Computed values

formula	space group	case	method	remark	result	observed
Rb2Ag2TiSe4	No. 21	-	r2SCAN+rVV10	-	energy above the hull (EAH) 0.0 meV per atom; cohesive energy (E_coh) 3.71 eV/atom; crystal density 4.89 g/cm3	-
BaPdAlIn	No. 160	-	r2SCAN	-	lowest optical-branch frequency at the BZ center (negative for an imaginary mode) 69.50 cm^-1	-
IrPd2	Cmcm	-	r2SCAN	-	heat of formation 0.15 eV/atom	-
PdCu3 on β-Ga2O3(100)	-	-	r2SCAN	-	interfacial energy 1.69 J/m²	-
Hf5SnSb2	No. 15	germanium dopant on a tin site (Ge_Sn), 1-in-4 replacement	HSE06	-	substitutional energy -0.84 eV	-
GdPdSb2	P4/nmm	-	r2SCAN	-	Sb 5s orbital occupancy per atom 1.6; occupied Sb 5s band centre relative to EF -9.57 eV; Sb 5p orbital occupancy per atom 3.4; occupied Sb 5p band centre relative to EF -3.11 eV	-
AgNi2S3	P-3m1	-	r2SCAN	-	Pugh's ratio B/G 2.80; compressional wave velocity 4.44 km/s; transverse sound velocity 2.18 km/s; average speed of sound 2.45 km/s; θD 288 K; minimum phonon thermal conductivity 0.76 W/m·K	-
MgZr4Te8	No. 12	-	HSE06	-	calculated VBM–CBM gap 0.00 eV	-
C14H7N4O12Rb	No. 2	-	r2SCAN+rVV10	-	mean atoms-in-molecules (AIM) basin volume for Rb 25.0 Å3; mean atoms-in-molecules (AIM) basin volume for C 9.1 Å3; mean atoms-in-molecules (AIM) basin volume for O 16.5 Å3; mean atoms-in-molecules (AIM) basin volume for N 7.1 Å3; mean atoms-in-molecules (AIM) basin volume for H 4.7 Å3	-
HfSeH2	No. 31	+1% [100] uniaxial strain	PBEsol	-	cell volume per atom 11.7 Å³ per atom	-
LiPdCd	No. 156	-	r2SCAN	-	Pd 4d orbital occupancy per atom 9.6; occupied Pd 4d band centre relative to EF -2.70 eV; Cd 4d orbital occupancy per atom 10; occupied Cd 4d band centre relative to EF -9.07 eV	-
Li2PbGeSe4	Cm	-	r2SCAN	-	EFG tensor eigenvalue Vzz for Li 0.166 ×10²¹ V/m²; EFG asymmetry (Li) 0.04; modulus of the lithium nuclear quadrupole coupling e²Qq/h 0.161 MHz; Li NQR frequency ν_NQR (highest line) 0.081 MHz; EFG tensor eigenvalue Vzz for Pb -4.53 ×10²¹ V/m²; EFG asymmetry (Pb) 0.69	-
YNi2Ga	No. 194	-	SevenNet-0 (machine-learned potential)	-	lowest optical-branch frequency at the BZ center (negative for an imaginary mode) 65.93 cm^-1	-
Pd2In3	No. 164	-	HSE06	doubtful: it includes the strain energy of another functional's geometry	heat of formation -0.66 eV/atom	formation enthalpy = -285 kJ/mol (300 K, high-temperature direct drop calorimetry)
Ba3In2As4	C2/c	at 300 K	r2SCAN+rVV10	-	force from third-order IFCs as % of that from second-order IFCs at classical thermal displacements 20; percentage share of four-phonon interactions in the scattering of heat-conducting phonons 10; percentage of κ_lat carried by phonon coherences 13	-
Ba2YTe3	No. 12	-	r2SCAN+rVV10	-	mean atoms-in-molecules (AIM) basin volume for Ba 29.3 Å3; mean atoms-in-molecules (AIM) basin volume for Y 17.9 Å3; mean atoms-in-molecules (AIM) basin volume for Te 49.0 Å3	-
Hf2Ti2N3	No. 12	(001)-oriented surface, 15.2 Å slab	HSE06	-	calculated VBM–CBM gap 0.00 eV	-
Y5Al3C4	No. 127	-	r2SCAN	-	imaginary part of the interband dielectric function at 0.5 eV 10; imaginary part of the interband dielectric function at 0.75 eV 17; imaginary part of the interband dielectric function at 1 eV 12; imaginary part of the interband dielectric function at 1.25 eV 10; imaginary part of the interband dielectric function at 1.5 eV 9.7; imaginary part of the interband dielectric function at 2 eV 14	-
CsBr4Cl	No. 141	-	r2SCAN+rVV10	-	mean atoms-in-molecules (AIM) basin volume for Cs 42.5 Å3; mean atoms-in-molecules (AIM) basin volume for Br 37.5 Å3; mean atoms-in-molecules (AIM) basin volume for Cl 26.6 Å3	-
ScCu2	No. 139	-	r2SCANh	-	cell volume per atom 14.9 Å³ per atom	-
Y4Ru3	No. 217	-	r2SCAN	-	imaginary part of the interband dielectric function at 0.5 eV 35; imaginary part of the interband dielectric function at 0.75 eV 11; imaginary part of the interband dielectric function at 1 eV 31; imaginary part of the interband dielectric function at 1.25 eV 27; imaginary part of the interband dielectric function at 1.5 eV 20; imaginary part of the interband dielectric function at 2 eV 21	-
Ba2Mg3GaSn4	No. 115	-	r2SCAN	-	mean atoms-in-molecules (AIM) basin volume for Ba 30.0 Å3; mean atoms-in-molecules (AIM) basin volume for Mg 8.3 Å3; mean atoms-in-molecules (AIM) basin volume for Ga 24.7 Å3; mean atoms-in-molecules (AIM) basin volume for Sn 44.6 Å3	-
Pb4SSe2Te	No. 160	R3m chemical order, 30% hetero-pairs	PBEsol	-	cell volume per atom 28.9 Å³ per atom	-
SrNi5Zn7	No. 44	-	r2SCAN	-	reflectivity at 450 nm 54 %; reflectivity at 550 nm 58 %; reflectivity at 633 nm 61 %; reflectivity at 650 nm 61 %	-